Q: What does DFT-HSE06 give for AlGePo [R-3m]?
A: The magnetic moment is 0.00 μB/atom.

Q: What does DFT-r2SCAN give for monoclinic Na<sub>3</sub>Pb<sub>2</sub>NpS<sub>6</sub> [C2/m, No. 12]?
A: The hole effective mass along [010] is 0.99 m₀, the hole effective mass at 5° from the normal to the bc plane is 1.6 m₀ and the hole mass 5° off the c-axis is 7.8 m₀.

Task: estimate the r2SCAN+rVV10 result for rhombohedral Na<sub>2</sub>InSbCl<sub>6</sub> [R3, No. 146].
Answer: principal component of the electric field gradient at the indium site 0.23 ×10²¹ V/m², electric field gradient asymmetry η at the indium nucleus 0.00, absolute value of eQV_zz/h at the indium nucleus 4.25 MHz, maximum indium nuclear quadrupole resonance (NQR) frequency 0.709 MHz, principal component of the electric field gradient at the antimony site -3.89 ×10²¹ V/m² and electric field gradient asymmetry η at the antimony nucleus 0.00

Q: What does DFT-r2SCAN give for tetragonal KN<sub>3</sub>?
A: The equilibrium crystal shape (ECS) elongation is 1, the flatness of the equilibrium crystal shape is 1.27, the fraction of the Wulff shape covered by the predominant {hkl} family is 72 %, the mean specific surface energy of the Wulff polyhedron is 0.22 J m⁻², the E<sub>f</sub> of a 5 nm nanoparticle is -0.161 eV atom⁻¹ and the sphericity of the Wulff shape is 0.893.

Q: What does DFT-r2SCAN give for orthorhombic Ti<sub>4</sub>Zn<sub>3</sub>Ga [Pmmm, No. 47]?
A: The Ti–Zn nearest-neighbor distance is 2.77 Å and the Ti–Ga nearest-neighbor distance is 2.79 Å.

Q: What does r2SCAN+rVV10 give for C13H10O3 [P-1]?
A: The E<sub>form</sub> is -0.22 eV atom⁻¹.

Task: estimate the r2SCAN+rVV10 result for orthorhombic Ta<sub>2</sub>PdTe<sub>5</sub> [Cmcm, No. 63].
Answer: absorptance averaged over the solar spectrum in the opaque limit 59 %, T<sub>lum</sub> (film thickness 10 nm) 33 %, width of the photon-energy range with hyperbolic dispersion 0.00 eV and avg. Im ε<sub>inter</sub> for λ from 800 to 2500 nm 14

Task: estimate the DFT-r2SCAN result for W substituting for Al in Ti3Al [P63/mmc] (1 in 6).
Answer: energy of substitution 2.11 eV

Q: What does DFT-r2SCAN give for orthorhombic EuHfS<sub>3</sub> [Pnma, No. 62]?
A: The rms displacement of Eu along the a axis at 298 K is 0.091 Å, the Eu rms displacement from equilibrium along b, ⟨u_b²⟩^(1/2), at 298 K is 0.113 Å, the root-mean-square displacement of europium along the c axis at 298 K is 0.115 Å, the rms displacement of Hf along the a axis at 298 K is 0.078 Å, the Hf rms displacement from equilibrium along b, ⟨u_b²⟩^(1/2), at 298 K is 0.078 Å and the root-mean-square displacement of hafnium along the c axis at 298 K is 0.084 Å.

Q: What does r2SCAN+U give for triclinic Ag<sub>2</sub>Cu<sub>3</sub>F<sub>8</sub> [P-1, No. 2]?
A: The E<sub>VBM</sub> − E<sub>VBM</sub>(opposite spin) is 0.06 eV and the width of the fully spin-polarized energy window above the CBM is 0.74 eV.

Task: estimate the DFT-r2SCAN result for monoclinic V<sub>5</sub>Te<sub>4</sub> [C2/m, No. 12] (T = 600 K).
Answer: median group speed of heat-carrying modes in the direction of best heat conduction 2.0 km/s and median lifetime of the phonons responsible for heat conduction along the easiest heat-flow direction 9.2 ps

Task: estimate the DFT-HSE06 result for tetragonal Ti<sub>2</sub>AlSi [P4/mmm, No. 123].
Answer: lowest optical-branch frequency at the BZ center (negative for an imaginary mode) 261.8 cm⁻¹

Task: estimate the DFT-r2SCAN result for orthorhombic Dy<sub>3</sub>GaS<sub>6</sub>(010) [Cmc2<sub>1</sub>, No. 36] (top layer 2 S, then S, from the bulk band edges) (remark: 4f levels left out).
Answer: surface electron affinity χ 4.70 eV

Q: What does DFT-r2SCAN give for cubic NiCuAuZn [F-43m, No. 216]?
A: The imaginary part of the interband dielectric function at 0.5 eV is 18, the imaginary part of the interband dielectric function at 0.75 eV is 5.4, the imaginary part of the interband dielectric function at 1 eV is 14, the imaginary part of the interband dielectric function at 1.25 eV is 15, the imaginary part of the interband dielectric function at 1.5 eV is 11 and the imaginary part of the interband dielectric function at 2 eV is 17.

Task: estimate the DFT-r2SCAN result for orthorhombic Y<sub>2</sub>In<sub>3</sub> [Fdd2, No. 43] (remark: metallic, and in good metals electrons carry most of the heat).
Answer: ratio of bulk modulus to shear modulus 1.88, P-wave velocity V<sub>P</sub> 4.08 km/s, transverse acoustic velocity 2.28 km/s, Debye sound velocity v<sub>D</sub> 2.54 km/s, Debye temp. 254 K and minimum lattice thermal conductivity 0.55 W/m-K

Q: What does vdW-DF-cx give for brucite Mg(OH)2 [P-3m1]?
A: The bulk modulus B is 52 GPa.
As measured, it has a bulk modulus of 46 GPa (Brillouin scattering).

Q: What does DFT-PBEsol give for rutile VO<sub>2</sub>(101) [P4<sub>2</sub>/mnm, No. 136] (film 7.2 angstroms in thickness)?
A: The surface energy is 1.09 J m⁻².

Q: What does DFT-HSE06 give for holes in hexagonal NdPdAs [P6<sub>3</sub>/mmc, No. 194]?
A: The 600 K Seebeck coefficient when doped to 1e+18 carriers per cubic centimeter is -14 μV/K, the 600 K Seebeck coefficient when doped to 1e+19 carriers per cubic centimeter is -13 μV/K, the 600 K Seebeck coefficient when doped to 1e+20 carriers per cubic centimeter is -9 μV/K and the 600 K Seebeck coefficient when doped to 1e+21 carriers per cubic centimeter is 21 μV/K.

Q: What does r2SCAN+rVV10 give for a film of SrNbO<sub>3</sub> (010) on Si (100)?
A: The d<sub>min</sub> (film–substrate) is 2.64 Å and the interfacial dipole shift is -2.94 eV.

Q: What does r2SCAN+rVV10 give for a film of GaAs (110) on ZnSe (110)?
A: The work of separation (WoS) is 1.35 J m⁻², the closest approach of atoms across the junction is 2.40 Å and the potential step due to the interface dipole is 0.01 eV.

Q: What does RPA@r2SCAN give for L12 Pt<sub>3</sub>Ag [Pm-3m, No. 221]?
A: The E<sub>form</sub> is 0.03 eV atom⁻¹.

Task: estimate the DFT-r2SCAN result for K4HfO4 [P-1].
Answer: hole effective mass at 9° from the normal to the ac plane 10 m₀, m<sub>h</sub>* (21° from a) 12 m₀ and hole mass along an axis tilted 8° from [10−1] 27 m₀

Q: What does DFT-r2SCAN give for tetragonal Zr<sub>2</sub>TiRu<sub>3</sub> [P4/mmm, No. 123]?
A: The R at λ = 450 nm is 54 %, the R at λ = 550 nm is 55 %, the R at λ = 633 nm is 55 % and the R at λ = 650 nm is 55 %.

Q: What does r2SCAN+rVV10 with HSE06 band edges give for Se vacancy in Ag2CdSiTe2Se2 [C2]?
A: The number of unpaired electrons in the 0 charge state is 0.00 and the number of unpaired electrons in the -1 charge state is 1.